Q: What does r2SCAN with the coupling to phonons give for ScS (P63/mmc)?
A: The Sommerfeld coefficient γ in r2SCAN, with any correction for spin-orbit coupling is 3.18 mJ/(mol K²).
In the lab, ScS (Fm-3m) shows a Sommerfeld coefficient of 5.16 mJ/(mol K²) (below 9 K, from the specific heat, on a polycrystal).